Crystal, Symmetry, Case, measured, Theory, Remark, Computed band gap [eV]
thorium plutonium bromide ThPuBr6, "R-3, #148", -, -, HSE, -, 1.3
Ti-Au-Al compound TiAuAl, "P63/mmc, #194", "(11-20) face, 8.8 Å thick film", -, HSE, -, 0.0
titanium hydride Ti5H6, "Immm, #71", -, -, r²SCAN, -, 0.0
ruthenium germanide RuGe, "Pm-3m, #221", -, "RuGe (B20 cubic, P213): band gap = 0.15 eV (ceramic, electrical resistivity)", HSEsol, -, 0.0
BaBe2N2, I4/mcm, -, -, r²SCAN, -, 1.6
francium potassium terbium iodide Fr2KTbI6, "Fm-3m, #225", -, -, HSE, 4f levels left out, 4.3
α-VTeO4, -, -, -, HSE, -, 3.4
pyrochlore Ce2Hf2O7, -, -, -, r2SCAN+U, -, 1.8